Computed values

Task: estimate the r2SCAN+U+rVV10 result for Tl2CuCl2F2 [Cmce, #64].
Answer: enthalpy of formation -1.47 eV per atom

Task: estimate the r2SCAN+U result for Ba3CoNb2O9 (barium cobalt niobate) [P-3m1, #164].
Answer: conduction-band effective mass 0.88 m_0

Task: estimate the r2SCAN+rVV10 result for Au (111) in contact with O-terminated delafossite-structured PdCoO2 (0001).
Answer: interface separation energy 1.74 J m-2, work of adhesion (limited to the metal's work of cohesion) 1.74 J m-2 and separation between the metal and substrate slabs 2.28 Å

Q: What does HSE06 hybrid DFT give for rutile zinc fluoride?
A: The calculated min. direct gap is 6.18 eV and the calculated band-gap energy (incl. SOC) is 6.15 eV.
In the lab, it shows a band gap of 7.0 eV.

Q: What does r2SCAN meta-GGA give for InWO4 [Cmmm]?
A: The incompressibility is 214 GPa.

Q: What does r2SCAN+D3(BJ) give for Zn2SiO4 [R-3]?
A: The ε_s is 6.9.
Experimentally, it has a static permittivity of 6.6 (polycrystal, millimetre-wave dielectric measurement).

Task: estimate the r2SCAN+rVV10 result for VS2 (vanadium disulfide) [P3, #143].
Answer: sliding energy barrier 0.29 meV/Å² and interlayer sliding barrier (at the harder gap if there are two) 0.30 meV/Å²

Task: estimate the r2SCAN meta-GGA result for PbCu2O2 [C2/c, #15].
Answer: O 2p orbital occupancy per atom 5.1 and occupied O 2p band centre relative to the VBM -4.42 eV

Q: What does HSE06 hybrid DFT give for ordered Mg0.5Hg0.5S0.75Te0.25 [Pmmm, #47] (remark: doubtful: it includes the strain energy of another functional's geometry)?
A: The enthalpy of formation is -0.63 eV per atom.

Q: What does r2SCAN meta-GGA give for LiFeAlH6 [P63, #173]?
A: The V_zz at the Al nucleus is 4.28 ×10²¹ V/m², the aluminum electric field gradient (EFG) asymmetry parameter is 0.00, the magnitude of the Al quadrupole coupling constant is 15.2 MHz and the highest nuclear quadrupole resonance frequency of aluminum is 4.55 MHz.

Q: What does HSEsol+SOC give for Y4HfZrN6 [C2/m] (-1.2% biaxial strain in the (001) plane)?
A: The electronic DOS in a window of about ±0.4 eV centered on the Fermi energy is 0.154 states/eV per atom, the strain energy per atom is 5.628 meV atom⁻¹ and the mean biaxial stress (tension positive) is -5.857 GPa.

Task: estimate the HSE06 with spin–orbit coupling result for BiSb3Te6 [R3m, #160].
Answer: intrinsic S_aa(300 K) 103 μV/K and intrinsic S_aa(600 K) 49 μV/K

Q: What does r2SCAN meta-GGA give for Ba4GaSbO8 [Cmmm, #65]?
A: The distance to the convex hull is 0.0 meV atom⁻¹, the crystal binding energy relative to isolated atoms is 5.18 eV per atom, the density is 6.54 g/cm^3 and the formation energy with SOC is -2.589 eV per atom.

Q: What does a hydrogen-like model (on r2SCAN's band mass) give for interstitial Be in beta-NaFeO2-type zinc germanium nitride (remark: a hydrogen-like estimate)?
A: The deepest defect transition level, from the nearer of the VBM and CBM is 0.11 eV.

Task: estimate the r2SCAN meta-GGA result for La3Au4Ga2 [C2/m].
Answer: Ga 4s orbital occupancy per atom 1.3, normalized first moment of the occupied Ga 4s projected density of states about E_F -6.37 eV, Ga 4p orbital occupancy per atom 2.3 and normalized first moment of the occupied Ga 4p projected density of states about E_F -2.33 eV

Q: What does r2SCAN meta-GGA give for La3Mg3Ir2Pd [P-62m, #189]?
A: The V_zz at the La nucleus is -2.63 ×10²¹ V/m², the magnitude of the La quadrupole coupling constant is 13.1 MHz, the highest nuclear quadrupole resonance frequency of lanthanum is 2.74 MHz, the V_zz at the Mg nucleus is -0.56 ×10²¹ V/m² and the magnesium electric field gradient (EFG) asymmetry parameter is 0.96.

Q: What does r2SCAN meta-GGA give for NaZn13-type BaCu13?
A: The Ba 5p orbital occupancy per atom is 6.0, the normalized first moment of the occupied Ba 5p projected density of states about E_F is -13.18 eV, the Cu 3d orbital occupancy per atom is 9.8 and the normalized first moment of the occupied Cu 3d projected density of states about E_F is -3.01 eV.

Q: What does r2SCAN with spin–orbit coupling give for electrons in TlH2PO3 [Pna21]?
A: The peak relaxation-time-normalized power factor at 300 K is 4.3 ×10¹⁰ W/(m K² s), the peak relaxation-time-normalized power factor at 600 K is 12 ×10¹⁰ W/(m K² s) and the peak relaxation-time-normalized power factor at 900 K is 19 ×10¹⁰ W/(m K² s).

Task: estimate the revPBE+D3 result for 413 MAX phase AlTi4N3.
Answer: incompressibility 220 GPa
In experiments on AlTi4N3 (P63/mmc), the bulk modulus is 185 GPa (sound velocities).

Q: What does HSE06 hybrid DFT give for SrCo2Ge2 [I4/mmm, #139]?
A: The lowest zone-center optical phonon frequency (negative if imaginary) is 142.0 cm⁻¹.

Q: What does HSE06 with spin–orbit coupling give for n-type carriers in RbSrPO4 (rubidium strontium phosphate) [Pnma, #62]?
A: The peak relaxation-time-normalized power factor at 300 K is 2.8 ×10¹⁰ W/(m K² s), the peak relaxation-time-normalized power factor at 600 K is 7.6 ×10¹⁰ W/(m K² s) and the peak relaxation-time-normalized power factor at 900 K is 14 ×10¹⁰ W/(m K² s).

Task: estimate the r2SCAN+rVV10 result for amorphous La52Hf48 oxide (remark: a learned potential made the glass).
Answer: density 7.53 g/cm^3

Q: What does r2SCAN meta-GGA give for Sc2GaAl3 [Fmmm]?
A: The reflectance at 450 nm is 52 %, the reflectance at 550 nm is 49 %, the reflectance at 633 nm is 54 % and the reflectance at 650 nm is 55 %.

Task: estimate the r2SCAN+rVV10 with HSE06 band edges result for Cu2O (110) (Pn-3m) covered by AgInSe2 (101) (I-42d), fit 2.
Answer: valence band offset (AgInSe2 relative to Cu2O) -0.249 eV and conduction band offset (AgInSe2 relative to Cu2O) -1.32 eV